First-principles data

crystal & space group & case & method & remark & result & experiment \\
\hline
Rb$_{3}$AgBr$_{4}$ & Pm$\bar{3}$m, cubic & - & GGA-PBE & - & effective mass of electrons 0.34 m_e & - \\
Zr$_{2}$TcOs & Fm$\bar{3}$m, cubic & - & r2SCAN meta-GGA & - & calculated density 11.15 g/cc; atomization energy per atom 6.99 eV/atom; DOS(E$_{F}$) 0.56 per eV per atom & - \\
NbV$_{2}$B$_{6}$ & R$\bar{3}$m, rhombohedral & - & GGA-PBEsol & - & density of electronic states g(E) within roughly 0.4 eV on either side of the Fermi level 0.417 states/eV per atom; Hill-averaged shear modulus G$_{H}$ 234.0 GPa; Young's modulus (Voigt–Reuss–Hill average) 555.9 GPa; highest zone-center phonon frequency of the computed cell 927.0 cm-1; mixing energy relative to NbB$_{2}$ and VB$_{2}$ in the P6/mmm structure 34.76 meV per atom; Poisson's ratio (Voigt–Reuss–Hill average) 0.188 & - \\
CsInF$_{4}$ & P4/mmm, tetragonal & - & r2SCAN meta-GGA & - & ΔH$_{f}$ -2.92 eV/atom & - \\
Co4Rh & I4/m & - & r2SCAN meta-GGA & - & calculated density 9.66 g/cc; formation energy ΔE$_{cp}$ relative to the most competing phases 19 meV per atom; atomization energy per atom 4.86 eV/atom; DOS(E$_{F}$) 0.75 per eV per atom & - \\
rutile FeF$_{2}$ & P4$_{2}$/mnm, tetragonal & - & HSE06 hybrid DFT & - & computed band-gap energy 3.59 eV & - \\
MoO$_{2}$ & Pbcn, orthorhombic & - & r²SCAN+U & - & maximum on-site magnetic moment 1.19 μB; net magnetization 0.67 T; absolute value of the spin polarization at E$_{F}$ 100 % & - \\
CrV$_{2}$F$_{6}$ & P2$_{1}$/c, monoclinic & - & r²SCAN+U+rVV10 & - & magnetization M 0.00 μ_B/atom & - \\
LuAgSe$_{2}$ & P$\bar{4}$2$_{1}$m, tetragonal & gap: HSE06, wavelength: 589, thickness: 500 & r2SCAN meta-GGA & - & computed Kane energy E$_{P}$ of the lowest direct interband transition 0.00 eV & - \\
Th$_{2}$GaAs & P4/mmm, tetragonal & - & r2SCAN meta-GGA & - & ΔH$_{f}$ -1.04 eV/atom & - \\
Ti$_{2}$O$_{3}$F & C2/m, monoclinic & - & r²SCAN+rVV10, for the best-conducting or the mean polarisation & - & energy of the first plasmon for the polarisation of highest conductivity or averaged over polarisations 1.86 eV & - \\
rock-salt CdO & - & - & r²SCAN+rVV10 & - & volume per atom 12.9 Å³ per atom & volume = 12.95 Å³/atom (diffraction) \\
Rb2SrHfO4 & Pc & - & r2SCAN meta-GGA & - & electronic dielectric constant 2.71; frequency of the lowest Γ-point optical mode 50 cm-1; wavenumber of the highest vibrational mode at the Brillouin zone center with TO–LO splitting 733 cm-1 & - \\
antifluorite Li$_{2}$Se & - & - & LDA+SOC & - & computed band-gap energy 2.66 eV & - \\
V$_{2}$GaC & P6$_{3}$/mmc, hexagonal & - & GGA-PBEsol & - & phonon contribution to the resistivity at T = 300 K along the best-conducting axis 15.04 uOhm cm; ratio of the resistivity along the least conductive direction to that along the most conductive 2.14; resistivity due to phonon scattering at 77 K, calculated with Ziman's formula 1.41 uOhm cm; phonon-limited temperature coefficient of resistivity α (300 K) 0.44 % per K; electron momentum relaxation time at 300 K (Drude model) 16.8 fs; unscreened plasma energy ħω_p calculated with the PBEsol functional 3.99 eV & - \\
PaB6 & Pm-3m & - & r2SCAN meta-GGA & - & volume per atom 9.6 Å³ per atom & - \\
GeP$_{3}$ & R$\bar{3}$m, rhombohedral & - & PET-MAD-S 1.6 (machine-learned potential) & - & ΔH$_{f}$ 0.04 eV/atom & - \\
Rb$_{3}$InHfO$_{5}$ & C2/m, monoclinic & - & r2SCAN meta-GGA & - & calculated density 6.41 g/cc; atomization energy per atom 4.72 eV/atom & - \\
Rb$_{2}$FeO$_{3}$ & C2/c, monoclinic & transition: Néel & r²SCAN+U fit to orders, mean field & - & mean-field Néel temperature T_N from energy mapping 252 K & - \\
CaSn(OH)$_{6}$ & R3, rhombohedral & - & r²SCAN+rVV10 & - & volume per atom 9.5 Å³ per atom & - \\
NaBeF$_{3}$ & P2$_{1}$/c, monoclinic & - & r²SCAN+rVV10 & - & ΔH$_{f}$ -3.35 eV/atom & - \\
SrTa$_{2}$Cl$_{12}$ & P4/nbm, tetragonal & - & r²SCAN+rVV10 & - & calculated density 3.46 g/cc; formation energy ΔE$_{cp}$ relative to the most competing phases 26 meV per atom; atomization energy per atom 4.18 eV/atom & - \\
CdSnS$_{2}$ & P$\bar{4}$m2, tetragonal & - & GGA-PBEsol & doubtful & effective mass of electrons 0.34 m_e & - \\
CsCrVF$_{5}$ & Imma, orthorhombic & - & r²SCAN+U & - & calculated density 4.19 g/cc & - \\